Calculated properties

SrSi2-type BaSi₂ by r²SCAN+rVV10 → heat of formation -0.5 eV per atom; vs experimental value: BaSi2 (Pnma): formation enthalpy = -140 kJ/mol (powder, Knudsen effusion vapour pressures)
NaCrHfTe₄ (Cm), FM spin arrangement by HSE → maximum site-projected spin moment 3.433 Bohr magnetons
Ni₃Cr₂O₈ (C222₁), evaluated at temperature T = 300 K by r²SCAN+U → 3rd-order/2nd-order force ratio in percent for thermal displacements with classical statistics 17, % of heat-carrying phonon scattering from 4ph processes 3, coherence contribution to lattice thermal conductivity in percent 4
La₂Si₃O₉ (100) surface (C2/m), outermost layer O, subsurface LaO, from the bulk band edges by HSE → E_vac − E_CBM 0.7 eV
MgCd3S4 (I-42m) by r²SCAN → bulk modulus B0 60 GPa
GaAs(110) contacted by Hf by r²SCAN with HSE06 band edges (remark: this method failed a lab check: a barrier's change between two contacts on one III–V crystal; this method failed a lab check: a barrier's change between two nitrides or other such compounds on Si or Ge) → Ec − EF at the interface 0.452 eV, EF − Ev at the interface 0.774 eV; vs experimental value: Hf on GaAs: Schottky barrier for electrons = 0.72 eV (300 K, n-type, chemically etched surface, photoresponse), Schottky barrier for holes = 0.68 eV (300 K, p-type, chemically etched surface, orientation unknown, photoresponse)
ScPtSn (P6₃mc) by GGA-PBEsol → lowest zone-center optical phonon frequency (negative if imaginary) 66.66 cm-1, phonon-limited in-plane resistivity ρab at 300 K 46.17 micro-ohm cm, c-axis ρe-ph at 300 K 42.50 micro-ohm cm, electron-phonon mass enhancement parameter λ 0.702, electron mean free path at 300 K 3.786 nm
ordered Rb₂S₀.₅Se₀.₅ (P4/mmm), ε_biax = +0.5% in the (001) plane by vdW-DF-cx → calculated smallest direct gap 1.981 eV
In₃C₂ (P4/mmm) by r²SCAN → heat of formation 0.3 eV per atom
Hf7ZrO16 (P-1), (100) surface, ending in 2 O over 2 O and HfZrO2 by r²SCAN → energy separation of unfilled surface states below the conduction-band bottom 0.15 eV, direction-averaged surface stress (tensile positive) -0.1 N/m
Ag₃UI₂Cl₆ (C2/m) by r²SCAN+U → hole effective mass along the b axis 1.0 m_e, hole mass 10° off [101] 1.6 m_e, hole effective mass at 26° from the c axis 4.5 m_e
Sr₃NiIn₃ (C2/m) by r²SCAN → average Bader volume of Sr 22.6 Å^3, average Bader volume of Ni 24.1 Å^3, average Bader volume of In 40.7 Å^3
Ba2HfZrF12 (C222) by HSE06+BSE → ground-state direct-exciton binding energy 2.468 eV, E_opt (first bright exciton) 7.349 eV, index of refraction n at a wavelength of 589 nm accounting for electron-hole attraction 1.624
Tl₂SrBr₄ (C2/m) by r²SCAN+rVV10 → average electron effective mass 0.72 m_e
C₁₆H₁₄K₂N₆O₅ (C2) by r²SCAN+rVV10 and r²SCAN → most intense Raman peak 101 cm-1, integrated intensity of the strongest Raman line as a percentage of the total 10, scattering efficiency of the most intense Raman band 100 ×10⁻⁹ per cm per sr, Raman scattering efficiency integrated over the whole spectrum 1000 ×10⁻⁹ per cm per sr, Tr(ε∞)/3 2.68
AgIn₄ (C2/m) by GGA-PBEsol → ρ 8.098 g cm⁻³, mean nearest-neighbour distance 2.997 Å, a-axis length 11.13 Å, b 3.159 Å, lattice parameter c 8.150 Å, lattice angle β of the conventional cell 125.8 deg
ZnTe (R3m) by GGA-PBEsol → volume per atom 28 Å3/atom; vs experimental value: ZnTe (F-43m): volume = 28.22 Å³/atom (diffraction)
Mg₂Au₂Al₃ (C2/m) by r²SCAN → resistivity–mean free path product along the worst axis 18.2 ×10⁻¹⁶ Ω m²
ordered Cd₀.₂₅Zn₀.₇₅Se (P-4m2) by r²SCAN+rVV10 shifted to the HSE06 gap → refractive index in the long-wavelength limit 2.48, electronic dielectric constant 6.15, refractive index at 589 nm 2.74, long-wavelength birefringence 0.012, birefringence value (Δn) at λ = 589 nm 0.038, direct optical absorption onset E_onset at 1 μm⁻¹ 2.15 eV
Sm₄N₂S₃ (C2/m) by r²SCAN (remark: 4f levels left out) → rate of change of the band gap with pressure -42.3 meV/GPa, calculated ∂Eg/∂(ln V) 3.25 eV, calculated dE_g^dir/d ln V 3.58 eV, incompressibility K 76.9 GPa
BiGaHfO₅ (C2/c) by r²SCAN → NN Ga–O separation 1.83 Å, NN Hf–O separation 2.04 Å, NN Bi–O separation 2.23 Å
Ti₆NiPd₅ (C2/m) by r²SCAN → intraband plasma frequency 3.93 eV, square root of the mean-square Fermi velocity 3.38 ×10⁵ m/s, ρ0λ product 11.5 ×10⁻¹⁶ Ω m², lowest plasma frequency ωp 3.43 eV, maximum plasma energy ħω_p 4.20 eV, resistivity–mean free path product along the best axis 9.88 ×10⁻¹⁶ Ω m²
Pm-3m NiAl(110) on Ia-3d Y3Al5O12(110) by r²SCAN+rVV10 → d_min (film–substrate) 1.70 Å
Ag₄Zn (R-3m) by r²SCAN → ε″ (interband, 3 eV) 2.0, ε″ (interband, 5 eV) 3.5
RhTe(10-10) [P6₃/mmc] grown on CdS(110) [F-43m] by r²SCAN+rVV10 → d_min (film–substrate) 2.53 Å, interface dipole -0.06 eV
AuO (C2/c) by HSE06 + SOC → intrinsic σ/τ at 300 K 1.5 ×10¹⁸ per Ω m s, intrinsic σ/τ at 600 K 7.5 ×10¹⁸ per Ω m s, intrinsic σ/τ at 900 K 15 ×10¹⁸ per Ω m s
HfRuAl₃ (Pm-3m) by r²SCAN → bulk modulus B0 151 GPa
Ni₆Cu₅Ge (Immm) by r²SCAN → reflectivity at 450 nm 54 %, reflectivity at 550 nm 61 %, reflectivity at 633 nm 64 %, reflectivity at 650 nm 65 %
BaLaZrN3 (P21/m) by HSE → calculated energy band gap 1.7 eV
HfPd₂Au₄ (C2/m) by r²SCAN → average Bader volume of Hf 12.3 Å^3, average Bader volume of Pd 16.4 Å^3, average Bader volume of Au 18.4 Å^3
Li2CaSn2Te4 (R-3m), carriers: holes, per-atom: 0.05 by r²SCAN → superconducting critical temperature Tc at a hole concentration of 0.05 per atom in r2SCAN 0.9 K, superconducting Tc from an anisotropic r2SCAN calculation at a hole concentration of 0.05 per atom 1.1 K, e-ph coupling parameter for 0.05 doped holes per atom using the r²SCAN functional 0.47, logarithmic average phonon frequency ω_log at 0.05 holes per atom in r2SCAN 9.1 meV
Cm(OH)2Cl (P21/m) by r²SCAN shifted to the HSE06 gap → index of refraction at 589 nm approximately perpendicular to the bc-plane 1.83, index of refraction at 3° to the b-axis for a wavelength of 589 nm 1.85, index of refraction at 589 nm for light polarized 4° from the c-axis 1.86